First-principles data

| compound | symmetry | system | functional | remark | result | measured |
|---|---|---|---|---|---|---|
| pyrite-type PdSb2(110)/tetragonal NiF2(110) | - | - | r2SCAN+rVV10 | - | minimum interfacial distance 2.34 angstrom; interface dipole potential -1.38 eV | - |
| BeCdGe2P4 | I-4 | - | HSE06 hybrid DFT | - | N_v*K* for holes (HSE06) 1.2; HSE06 hole effective mass along the lightest direction 0.42 m0; largest eigenvalue of the HSE06 hole effective mass tensor 0.46 m0; min[E_VB1(k) − E_VB2(k)] for the top two valence bands near the VBM (HSE06) 0.06 eV; assured hole Fermi surface complexity factor (HSE06) 1.2; assured DOS mass m_d* for holes from HSE06 0.49 m0 | - |
| NdOsBr | P-3m1 | (0001) surface plane | r2SCAN+rVV10 | - | work function Φ 4.60 eV | - |
| Sr2CuUS5 | Cmc21 | - | r2SCAN meta-GGA | - | formation enthalpy -1.79 eV atom⁻¹ | - |
| Cu2PSe4 | I-42m | - | r2SCAN meta-GGA | metallic, and in good metals electrons carry most of the heat | κ_e (Wiedemann–Franz, 300 K) 6.6 W/mK; Pugh ratio (K/G) 2.96; longitudinal sound velocity v_L 3.46 km/s; S-wave velocity V_S 1.67 km/s; average speed of sound 1.87 km/s; θ_Debye 198 K; minimum lattice thermal conductivity 0.47 W/mK | - |
| LaMg11Al | C2/m | - | r2SCAN meta-GGA | - | Drude plasma energy ħΩ_p 4.22 eV; rms Fermi velocity ⟨v_F²⟩^(1/2) 6.60 ×10⁵ m/s; λ × ρ_0 19.8 ×10⁻¹⁶ Ω m²; smallest principal plasma frequency 3.58 eV; Drude plasma energy (maximum over directions) 5.21 eV; ρλ along the most favorable axis 13.8 ×10⁻¹⁶ Ω m² | - |
| HfBe5 | P6/mmm | - | r2SCAN meta-GGA | - | calculated electronic band gap 0.00 eV | - |
| ordered Sr0.5Ca0.5CdSn | P3m1 | same cell size and shape as SrCaZn2Sn2 | DFT (PBEsol) | - | softest optical mode frequency at q = 0 (negative if unstable) 80.43 cm⁻¹ | - |
| ordered HfAs0.5P0.5 | P63/mmc | - | r2SCAN meta-GGA | - | mean Hf Bader volume 13.6 Å³; mean As Bader volume 25.2 Å³; mean P Bader volume 22.4 Å³ | - |
| Ti2TlC MAX phase | - | (10-10) surface plane, outermost layer Tl (out of Ti2Tl), subsurface 2 Ti (out of Ti2Tl) and 2 C | r2SCAN meta-GGA | - | E_surf 1.80 J/m^2 | - |
| Fe3Al2Si3 | P-1 | - | r2SCAN meta-GGA | - | max. principal κ_L (300 K, BTE, r2SCAN) 12.42 W/mK | - |
| Ti2MoRh9 | P4/mmm | - | r2SCAN meta-GGA | - | Im ε_inter at ħω = 0.5 eV 39; Im ε_inter at ħω = 0.75 eV 45; Im ε_inter at ħω = 1 eV 60; Im ε_inter at ħω = 1.25 eV 49; Im ε_inter at ħω = 1.5 eV 59; Im ε_inter at ħω = 2 eV 49 | - |
| cubic YP(100)/cubic Si(100) | - | - | r2SCAN+rVV10 with HSE06 band edges | this method failed a lab check: a barrier's change between two metals on one substrate | electron barrier height 0.443 eV; hole barrier height 0.672 eV | - |
| Ca2SiO4 | P21/c | at 300 K | r2SCAN meta-GGA | - | 50% thermal conductivity accumulation frequency at 100 nm grain size 84 cm⁻¹; 90% thermal conductivity accumulation frequency at 100 nm grain size 239 cm⁻¹ | - |
| Eu2F5 | C2/c | - | r2SCAN meta-GGA | - | magnetic moment at the Eu site 6.34 μ_B | - |
| CoCu2Al4 | C2/m | (110) surface, 7.9 Å film | DFT (PBEsol) | - | electronic density of states near the Fermi level (within about 0.2 eV) 0.538 states/eV per atom | - |
| ZrCl3 | C2/m | - | r2SCAN+rVV10 | - | electron mass in a direction 2° away from the perpendicular to the b–c plane 1.3 m0; b-axis electron effective mass 6.7 m0; electron m* at 2° relative to the c axis 13 m0 | - |
| Y2AuGe3 | Fmmm | - | r2SCAN meta-GGA | - | electronic density of states N(E_F) with SO coupling 0.31 per eV per atom | - |
| MAX-phase Ti2GaN(0001)/tetragonal TlAlF4(001) | - | - | r2SCAN+rVV10 | - | minimum interfacial distance 2.68 angstrom; interface dipole potential 1.30 eV | - |
| LuLi6Se8 | Fm-3m | - | PET-OMat-S (machine-learned potential) | - | softest optical mode frequency at q = 0 (negative if unstable) -112.1 cm⁻¹ | - |
| Sr3GeO | Pnma | N_O center | HSE06 hybrid DFT | - | (0/−1) CTL above the VBM 0.00 eV; (0/−1) CTL below the CBM 0.73 eV | - |
| Y4FeGa6Ge6 | Im-3m | - | r2SCAN meta-GGA | metallic, and in good metals electrons carry most of the heat | Pugh ratio (K/G) 2.15; longitudinal sound velocity v_L 4.46 km/s; S-wave velocity V_S 2.39 km/s; average speed of sound 2.67 km/s; θ_Debye 299 K; minimum lattice thermal conductivity 0.73 W/mK | - |
| C10H8N2O2 | C2/c | - | r2SCAN+rVV10 | - | V/N 8.8 Å³ per atom | volume 9.30 Å³/atom (294 K, diffraction) |
| Y2MgGeO6 | R-3 | - | r2SCAN meta-GGA | - | distance between the nearest germanium and oxygen atoms 1.88 angstrom; distance between the nearest magnesium and oxygen atoms 2.04 angstrom; distance between the nearest yttrium and oxygen atoms 2.23 angstrom | - |
| RbSrZnBr5 | C2/c | - | r2SCAN+rVV10 | - | mean Rb Bader volume 30.2 Å³; mean Sr Bader volume 19.6 Å³; mean Zn Bader volume 13.9 Å³; mean Br Bader volume 43.9 Å³ | - |
| Ce2Fe2O3S2 | I4/mmm | - | r2SCAN meta-GGA | - | net magnetization 0.67 μB/atom | - |
| La3Y2LuO9 | P3m1 | -1.5% (10-10) biaxial strain | r2SCAN+rVV10 | - | calculated electronic band gap 3.76 eV | - |
| antifluorite Be2B | Fm-3m | - | HSEsol | - | formation enthalpy 0.09 eV atom⁻¹ | formation enthalpy -0.241 eV/atom (298 K) |
| cubic BAs(110) covered by orthorhombic ZnSiN2(010) | - | - | r2SCAN+rVV10 with HSE06 band edges | - | valence band offset E_v(film) − E_v(substrate) -2.31 eV; conduction band offset E_c(film) − E_c(substrate) 0.814 eV | - |
| VNi2Ga/CdS(0001) stack | - | - | r2SCAN with HSE06 band edges | this method failed its lab check | electron barrier height 0.22 eV; hole barrier height 1.95 eV | - |
| Ag3PO4 | C2/c | - | r2SCAN meta-GGA | - | electronic contribution to the dielectric constant 4.32; ionic dielectric constant 5.03; n 2.08; optical birefringence 0.028; electronic zero-frequency reflectivity R(0) 0.123; α_el 13.9 Å³ per formula unit | Ag3PO4 (P-43n): refractive index 1.975 (powder, at 589 nm, grain immersion in index oils) |
| BaWO4-II | - | F_O center, reduced coordinates (0.14, 0.75, 0.71), position 4e | r2SCAN with HSE06 band edges | further charges may be stable | zero-phonon line (ZPL) for hole capture at q = 0 3.82 eV; reorganization energy for hole capture by the q = 0 defect 0.99 eV; mean phonon energy ħω for hole capture at q = 0 72 meV; lower bound on the Huang–Rhys factor S for hole capture in charge state 0 13.7; classical barrier ΔE_b for non-radiative hole capture in the 0 charge state 2.02 eV; PL peak position for radiative hole capture by the 0 charge state 2.83 eV | - |